Simulation summary

Calculations on monoclinic RhCuLa2O6 in P2_1/c, no. 14 with DFT (r2SCAN) yield a magnetisation μ0M of 0.19 T and a spin polarization at EF of -100 %. Calculations on trigonal NpTl2Cs3F9 in P-3m1, no. 164 with r²SCAN+U yield a magnetisation μ0M of 0.093 T. With r²SCAN+rVV10, we obtain for monoclinic NpPb2Tl3Te6 in C2/m, no. 12 a magnetisation μ0M of 0.085 T. With DFT (r2SCAN), we obtain for Ni6SiTe2 in I4mm a magnetisation μ0M of 0.020 T and a spin polarization at EF of 1 %. Calculations on monoclinic Sc2Y3 in C2/c, no. 15 with DFT (r2SCAN) yield a magnetisation μ0M of 0.26 T and a spin polarization at EF of -9 %. With DFT (r2SCAN), we obtain for orthorhombic GaIn3Y4 in Pmm2, no. 25 a magnetisation μ0M of 0.046 T and a spin polarization at EF of 36 %. With r²SCAN+U, we obtain for monoclinic PaCo2Cs2O6 in P2_1/m, no. 11 a magnetisation μ0M of 0.056 T. With r²SCAN+U+rVV10, we obtain for monoclinic MoHg3Te2F6 in C2/m, no. 12 a magnetisation μ0M of 0.098 T. With r²SCAN+U+rVV10, we obtain for orthorhombic Cu2Rb2Cl5 in Ima2, no. 46 a magnetisation μ0M of 0.032 T and a spin polarization at EF of -77 %. With DFT (r2SCAN), we obtain for monoclinic UNiSrS4 in P2_1/m, no. 11 a magnetisation μ0M of 0.092 T and a spin polarization at EF of 76 %. With r²SCAN+U+rVV10, we obtain for triclinic C8H16Mn3N6O16 in P-1, no. 2 a magnetisation μ0M of 0.12 T. With r²SCAN+U, we obtain for monoclinic Ti5LaBa4O15 in C2/m, no. 12 a magnetisation μ0M of 0.037 T and a spin polarization at EF of 81 %. With r²SCAN+U, we obtain for monoclinic RuCo3Tl2F12 in C2/m, no. 12 a magnetisation μ0M of 0.040 T. With DFT (r2SCAN), we obtain for FeCo15Ni4 in P4/mmm a magnetisation μ0M of 1.80 T and a spin polarization at EF of -70 %. Calculations on tetragonal Ta2AgO6 in P4/mmm, no. 123 with DFT (r2SCAN) yield a magnetisation μ0M of 0.096 T and a spin polarization at EF of -97 %. With r²SCAN+U, we obtain for orthorhombic FeF4 in Fdd2, no. 43 a magnetisation μ0M of 0.00 T and an energy change from FM to the most stable non-FM ordering of -9.5 meV per magnetic atom. Calculations on orthorhombic Pt3Co in Imm2, no. 44 with DFT (r2SCAN) yield a magnetisation μ0M of 0.67 T and a spin polarization at EF of -42 %. Experimentally, Pt3Co (Pm-3m) has a saturation magnetisation of 0.377 T. With DFT (r2SCAN), we obtain for orthorhombic Ni3Co3Ti2 in Pmmm, no. 47 a magnetisation μ0M of 0.33 T and a spin polarization at EF of -79 %. Calculations on CsNaPaBr6 in P-31c with r²SCAN+rVV10 yield a magnetisation μ0M of 0.031 T. Calculations on Y5Co3 in I4/mcm with DFT (r2SCAN) yield a magnetisation μ0M of 0.066 T and a spin polarization at EF of -4 %. With DFT (r2SCAN), we obtain for Ni15Cu4Zn in P4/mmm a magnetisation μ0M of 0.45 T and a spin polarization at EF of -63 %. With DFT (r2SCAN), we obtain for triclinic K2CdO10Se2 in P-1, no. 2 a magnetisation μ0M of 0.096 T. Calculations on rhombohedral IrRhBa2 in R3m, no. 160 with r²SCAN+rVV10 yield a magnetisation μ0M of 0.13 T and a spin polarization at EF of -44 %. Calculations on tetragonal RhCo2Ta in P4/mmm, no. 123 with DFT (r2SCAN) yield a magnetisation μ0M of 0.41 T and a spin polarization at EF of -87 %. With r²SCAN+rVV10, we obtain for rhombohedral PuIn2NaBr6 in R3, no. 146 a magnetisation μ0M of 0.17 T. With DFT (r2SCAN), we obtain for tetragonal PtPd2Ni6 in P4_2/mnm, no. 136 a magnetisation μ0M of 0.62 T and a spin polarization at EF of -65 %. Calculations on monoclinic Fe12La2P7 in Pm, no. 6 with DFT (r2SCAN) yield a magnetisation μ0M of 0.001 T and a spin polarization at EF of 6 %. Calculations on tetragonal ZnCu2Ti in P4/mmm, no. 123 with DFT (r2SCAN) yield a magnetisation μ0M of 0.21 T and a spin polarization at EF of 22 %. With DFT (r2SCAN), we obtain for monoclinic Pu3UCe2N6 in C2/m, no. 12 a magnetisation μ0M of 0.052 T and a spin polarization at EF of 16 %. With DFT (r2SCAN), we obtain for tetragonal FeCr in P4/nmm, no. 129 a magnetisation μ0M of 1.28 T and a spin polarization at EF of -17 %. When Fe0.5Cr0.5 (alloy, Im-3m) is measured, the saturation moment per atom is 0.93 μB (saturation magnetisation at 0 K). Calculations on triclinic Ni7Ba2F18 in P-1, no. 2 with r²SCAN+U yield a magnetisation μ0M of 0.070 T. With r²SCAN+rVV10, we obtain for Tl3Cr2UTe6 in C2/m a magnetisation μ0M of 0.29 T and a spin polarization at EF of 95 %.